theta-CuAl2: theory against experiment

### Heat capacity at 300 K
| source | value | notes |
|---|---|---|
| PET-OMAD-S (machine-learned potential) | 71.43 J/(K mol CuAl2) | calculated |
| DFT-PBEsol | 70.92 J/(K mol CuAl2) | calculated |
| DFT-r2SCAN | 70.5 J/(K mol CuAl2) | calculated |
| experiment | 73.56 J/(mol K) | heat capacity, 290 to 373 K, mean over 17-100 C |

### Density
| source | value | notes |
|---|---|---|
| DFT-PBEsol | 4.492 g/cm³ | calculated |
| r2SCAN+rVV10 | 4.54 g/cm³ | calculated |
| revTPSS | 4.51 g/cm³ | calculated |
| DFT-PBE | 4.36 g/cm³ | calculated |
| DFT-r2SCAN | 4.52 g/cm³ | calculated |
| DFT (LDA) | 4.63 g/cm³ | calculated |
| experiment | 4.34 g/cm³ | θ, tetragonal |
| experiment | 4.36 g/cm³ | θ |
| experiment | 4.27 g/cm³ | θ |
| experiment | 4.35 g/cm³ | - |

### Shear modulus
| source | value | notes |
|---|---|---|
| LAK | 43.1 GPa | calculated |
| DFT-HSE06 | 35 GPa | calculated |
| rVV10 | 36.9 GPa | calculated |
| BLYP | 27.2 GPa | calculated |
| DFT-PBE | 38.6 GPa | calculated |
| vdW-DF2 | 25.7 GPa | calculated |
| OFR2 | 40.9 GPa | calculated |
| DFT-r2SCAN | 43.7 GPa | calculated |
| DFT (LDA) | 45.6 GPa | calculated |
| PET-OMAD-S (machine-learned potential) | 35.33 GPa | calculated |
| optB88-vdW | 35.9 GPa | calculated |
| DFT-PBEsol | 43.43 GPa | calculated |
| revTPSS | 46.9 GPa | calculated |
| r2SCAN+D3 | 46.5 GPa | calculated |
| experiment | 41.4 GPa | 4.2 K, ultrasonic pulse-echo |